Simulation summary

* zinc blende indium(III) phosphide, at 6 GPa: PBEsol Tr(κL)/3 at 300 K 44.67 W/m·K, isotropic average of the lattice thermal conductivity tensor at 300 K in the absence of isotopic disorder 45.13 W/m·K; vs observed: InP (F-43m) at ambient pressure: thermal conductivity 68 W/(m K) (300 K, handbook value)
* CaCdC2O6 (space group R-3, #148), on the lattice of CaMgC2O6: PBEsol directionally averaged hole effective mass (harmonic mean) 1.671 m₀
* Cu2RhPt (space group P4mm, #99): PBEsol (remark: without LO-TO splitting) ω_max(Γ) 250 1/cm
* Ga3Al2As3Sb2 (space group I-4m2, #119), at 6 GPa: PBE softest optical mode frequency at q = 0 (negative if unstable) 45.25 1/cm
* palladium diarsenide (space group Pa-3, #205), compare: elements: RPBE V0 (RPBE) 19.11 Å^3/atom, E_form (GGA-RPBE) -0.240 eV atom⁻¹; vs observed: volume 17.81 Å³/atom (diffraction)
* cubic aluminum arsenide, +1.5% uniaxial strain along [001]: SevenNet-0 (machine-learned potential) softest optical mode frequency at q = 0 (negative if unstable) 285.5 1/cm
* iron (space group Fm-3m, #225): LDA (remark: doubtful) ν_VRH 0.257, polycrystalline longitudinal elastic wave velocity vl 7.957 km s⁻¹, polycrystalline transverse sound velocity 4.552 km s⁻¹, θD from elastic constants 708.0 K; vs observed: Fe (Im-3m): Poisson's ratio 0.29 (Armco iron), transverse speed of sound 3224 m/s, or 3.224 km/s (293 K, soft iron); Fe (phase not stated): longitudinal speed of sound 5950 m/s (polycrystal, 293 K, isotropic, unbounded solid); Fe (α, Im-3m): Debye temperature 470 K (bulk)
* Ba4P2O (space group I4/mmm, #139): r2SCAN+rVV10 calculated density 4.75 g cm⁻³, energy above the convex hull of competing phases 12 meV/atom, E_coh per atom 4.40 eV atom⁻¹
* V3RuCo2Si3 (space group Imm2, #44), (1 0 0) surface, 3.9 Å film: MACE-MPA-0 (machine-learned potential) specific surface energy 1.54 J/m2
* La2O2Te (space group I4/mmm): r2SCAN, averaged at 300 K mean hole effective mass mh* 0.58 m₀
* L12 LuAl3: r2SCAN lowest principal value of ρe-ph at 300 K from the r2SCAN functional 6.98 μΩ-cm
* ThGeS (space group I4/mmm, #139): PBEsol ρel-ph (T = 300 K, lowest-resistivity direction) 13.87 μΩ-cm, maximum-to-minimum directional resistivity ratio 9.97, phonon-limited electrical resistivity at 77 K from the Ziman formula 3.52 μΩ-cm, phonon-limited TCR at 300 K 0.35 % per K, electron momentum relaxation time at 300 K (Drude model) 11.1 fs, plasma frequency (PBEsol) 4.73 eV
* sodium lanthanum sulfide (space group R-3m, #166): r2SCAN+rVV10 atomic volume 25.1 Å^3/atom
* CaNdAlO4 (space group I4mm): PBEsol isochoric thermal pressure coefficient γV at 300 K calculated with PBEsol 5.80 MPa/K
* Li8SeO3 (space group Pm-3m, #221): r2SCAN average electron effective mass 0.57 m₀
* TlFeO3 (space group Pnma, #62), double counting: following, kelvin: 600: PBEsol+DMFT at 600 K, paramagnetic Eg (DMFT, paramagnetic) 0.0 eV, largest PM-state long-lived site magnetic moment along one axis calculated with DMFT 4.7 μB, largest unscreened (instantaneous) local moment along one axis within DMFT 4.70 μB
* tetragonal chromium monoboride: PBE formation energy -0.54 eV atom⁻¹; vs observed: CrB (orthorhombic, Cmcm): formation enthalpy -78.9 kJ/mol (298 K)
* Sc3Ir10Zn7 (space group C2/m, #12): r2SCAN calculated density 14.52 g cm⁻³, E_coh per atom 5.17 eV atom⁻¹, density of states at the Fermi level 0.39 per eV per atom
* rubidium hexafluorotantalate (space group P63/mmc, #194): r2SCAN atomic volume 26.1 Å^3/atom
* MgBe2Se3 (space group C2, #5): HSE06 computed lowest direct bandgap 3.66 eV
* dihafnium sulfide (space group P63/mmc, #194): r2SCAN+D4 formation energy -1.19 eV atom⁻¹
* In2SeS (space group P-3m1, #164), freestanding sheet, 2 layers: SevenNet-0+D3(BJ) (machine-learned potential) energy of cleavage 0.32 J/m2
* TaNb2CN2 (space group P-6m2): SevenNet-l3i5 (machine-learned potential) (remark: without LO-TO splitting) ω_max(Γ) 659 1/cm
* Zr2H (space group P-3m1): r2SCAN computed E_gap 0.00 eV
* Ir2Pt7B (space group R3m, #160): r2SCANh atomic volume 14.2 Å^3/atom
* Ca4Cu5O10 (space group C2/m): r2SCAN calculated density 4.54 g cm⁻³, energy above the convex hull of competing phases 16 meV/atom, E_coh per atom 4.76 eV atom⁻¹, density of states at the Fermi level 0.07 per eV per atom
* Rb3CuO3 (space group P-62m, #189): r2SCAN atomic volume 20.8 Å^3/atom
* thenardite (Na2SO4) (space group Fddd): r2SCAN (remark: without LO-TO splitting) ω_max(Γ) 1149 1/cm; vs observed: highest zone-centre phonon 1154 cm⁻¹ (thenardite, Raman spectroscopy)
* CdNiF5 (space group P-1, #2): r2SCAN+U maximum local moment m_max 2.20 μB, magnetisation μ0M 0.25 T
* BaInSn4 (space group P6/mmm, #191): r2SCAN, for the best-conducting or the mean polarisation ħω_p of the lowest plasmon (most conductive polarisation or polarisation average) 11.79 eV
* KRa2Nb3O10 (space group Cmcm, #63): HSE06 formation energy -2.81 eV atom⁻¹
* Y2O2Te (space group I4/mmm): r2SCAN calculated density 5.84 g cm⁻³, energy above the convex hull of competing phases -108 meV/atom, E_coh per atom 6.49 eV atom⁻¹